Q: What does PBEsol give for ramsdellite-type TiO₂ (ε_[001] = -2.4%, uniaxial) (remark: doubtful: the cell may not be fully relaxed)?
A: The energy relative to the unstrained cell is 1.405 meV/atom and the uniaxial stress, positive in tension is -1.458 GPa.

Q: What does r²SCAN shifted to the HSE06 gap give for Sm₃DyO₆ (R3̄)?
A: The refractive index at 589 nm (across c) is 1.95 and the refractive index at 589 nm (along c) is 1.96.

Task: estimate the r2SCAN result for a (100)-oriented cubic antiperovskite Ca₃BiN surface (remark: on (100), nearest to Ca and N).
Answer: barrier to splitting adsorbed H2 in r2SCAN 0.01 eV, transition-state energy for splitting H2 in r2SCAN -0.11 eV and energy of H2's fragments side by side in r2SCAN -2.25 eV

Task: estimate the r2SCAN result for NiRh₃Ga₄ (Fmmm).
Answer: states at the Fermi level 0.37 per eV per atom

Q: What does r²SCAN with HSE06 band edges give for Cd vacancy in CdBeS2 (Pna21) (remark: further charges may be stable)?
A: The zero phonon line (electron capture at charge -1) is 2.22 eV, the relaxation energy (electron capture at charge -1) is 0.43 eV, the mean phonon energy (electron capture at charge -1) is 51 meV, the lower bound on the Huang Rhys factor (electron capture at charge -1) is 8.4, the classical barrier to nonradiative capture (electron capture at charge -1) is 1.87 eV and the emission peak if radiative (electron capture at charge -1) is 1.79 eV.

Task: estimate the r²SCAN+rVV10 result for K₃NaU₃S₈ (R3̄m).
Answer: electron density of states mass 6.8 m_e, effective density of conduction states at 300 K 4.4e+20 per cm³, distance to the next conduction band of its spin 0.00 eV, distance to the conduction bottom of the other spin 0.92 eV, hole mass 7.9 m_e and hole density of states mass 8.6 m_e

Task: estimate the GAM result for In3Ga2P3As2 (Imm2) (+2% biaxial strain in the (001) plane).
Answer: calculated band gap 0.26 eV

Q: What does r2SCAN give for CsCaP3O9 (Pnma) (at 300 K)?
A: The lattice thermal conductivity (a) is 0.62 W/(m K).

Task: estimate the r2SCAN result for ScInAl₂ (P4/mmm).
Answer: formation energy -0.40 eV/atom

Task: estimate the r2SCAN result for LaCoAl₄ (Pmma).
Answer: net magnetic moment 0.00 μB/atom

Task: estimate the r²SCAN+U result for AgMnHF6 (P1).
Answer: volume 12.4 Å³/atom

Task: estimate the r2SCAN result for Au₂NbAl (P4/mmm).
Answer: quadrupole coupling size (Al) 1.09 MHz and highest NQR line (Al) 0.326 MHz

Q: What does r2SCAN give for NaSi₂N₃ (Cmc2₁)?
A: The mean Bader charge (Na) is 0.85 e, the mean Bader charge (Si) is 3.19 e and the mean Bader charge (N) is -2.41 e.

Measurements on Pb (Fm-3m) find a shear modulus of 5.59 GPa (fcc), a Young's modulus of 16 GPa (thin rod), a C11 of 46.6 GPa (fcc, 298 K) and a C12 of 41 GPa (fcc, single crystal).
Q: What does r2SCAN give for Pb (Fm-3m)?
A: The density of states within about 0.2 eV of the Fermi level is 0.488 states/eV per atom, the mean Fermi velocity is 14.53 10⁵ m/s, the shear modulus (Hill average) is 11.54 GPa, the Young's modulus (Hill average) is 31.85 GPa, the elastic constant C11 is 52.67 GPa and the elastic constant C12 is 40.35 GPa.

Q: What does r2SCAN give for orthorhombic Sr₂Ge (Pnma)?
A: The energy above hull is 0.0 meV/atom, the cohesive energy is 3.14 eV/atom and the density is 4.07 g/cm³.

Measurements on MgTiO3 (R-3) find a volume of 10.25 Å³/atom (diffraction).
Task: estimate the PET-OMat-S (machine-learned potential) result for ilmenite-type MgTiO₃.
Answer: volume 10.5 Å³/atom